First-principles data

Compound  Space group  System  Method  Remark  Average volume per atom [A^3/atom]  expt.
triclinic C₆H₁₂N₂O₈  P1̄, triclinic  at a pressure of 4 GPa  PET-OMat-S+D3(BJ) (machine-learned potential)  -  8  C6H12N2O8 (P-1) at ambient pressure: volume = 8.99 Å³/atom (120 K, diffraction)
TiV2Ir  Ama2  -  r²SCAN  -  14  -
Sc3Br7Cl  Cm  -  r2SCAN+rVV10  -  28  -
rhombohedral Na₃Pu₃VS₈  R3̄m, rhombohedral  -  r²SCAN  -  24  -
orthorhombic Hg₂CdTe₂Se  Cmc2₁, orthorhombic  -  r2SCAN+rVV10  -  33  -
Nb2NiOsSn2  I-42d  -  r²SCAN  -  19  -
orthorhombic TmCoC₂  Amm2, orthorhombic  -  r²SCAN  -  11  -
tetragonal PtCu₂In  I4̄m2, tetragonal  -  PBEsol  -  14  -
trigonal SnGe₄C₇  P3m1, trigonal  -  LDA  -  11  -
trigonal KTlRuBr₆  P3̄1c, trigonal  -  r2SCAN+rVV10  -  32  -
LiCaP  P4/nmm  -  r²SCAN  -  19  -
orthorhombic Ca₃Pd₂Sb₂  Pbcm, orthorhombic  -  r²SCAN  -  24  -
hexagonal MgZrS₂  P6₃/mmc, hexagonal  -  vdW-DF2  -  19  -
orthorhombic AsTe₅  Cmmm, orthorhombic  -  r2SCAN+rVV10  -  30  -
FeAuSb4  P21/c  -  r²SCAN  -  23  -
triclinic Cu₂FeAsO₆  P1, triclinic  -  r2SCAN+U  -  10  -
rhombohedral LaAlO₃  -  uniaxial strain ∥ [0001]: +0.8%  PBEsol  -  11  unstrained LaAlO3 (R-3c): volume = 11.05 Å³/atom (diffraction)
rhombohedral Hf₂Nb₂WC₅  R3m, rhombohedral  -  MACE-MPA-0 (machine-learned potential)  -  12  -
rhombohedral SrAg₉Bi₂  R3̄m, rhombohedral  -  r²SCAN  -  21  -
hexagonal Sc₄GeC₂Sb  P6̄m2, hexagonal  -  r²SCAN  -  17  -
monoclinic ordered GeTe₀.₂Se₀.₈  Cm, monoclinic  -  r²SCAN  -  25  -
triclinic CuNi₉O₁₀  P1̄, triclinic  -  HSE06  -  9  -
CuV2Te4  Fd-3m  -  r2SCAN+rVV10  -  25  -
ZnInPO  Pmc21  -2.25% uniaxial strain along [100]  PBEsol  -  18  -
tetragonal ordered Cs₁.₅K₀.₅Se  P4̄m2, tetragonal  -  r2SCAN+rVV10  -  46  -
trigonal ordered Ga₀.₅Al₀.₅N  P3m1, trigonal  -2.4% isotropic strain within the (101̄0) plane  r²SCAN  -  11  -
SbCrF6  R-3  -  r²SCAN  doubtful: two programs disagree under PBEsol  14  -
tetragonal VRh  P4/mmm, tetragonal  -  MACE-MPA-0 (machine-learned potential)  -  14  volume = 13.58 Å³/atom (diffraction)
orthorhombic TaPd₈Al₂  Immm, orthorhombic  -  r²SCAN  -  15  -
Ge₀.₅Ir₀.₅O₂  P4₂/mnm, tetragonal  random solid solution  r²SCAN  -  10  -
monoclinic La₂Pd₂Si  C2/c, monoclinic  -  r²SCAN  -  22  -
BaPd2GaAl2  Cmcm  -  r²SCAN  -  20  -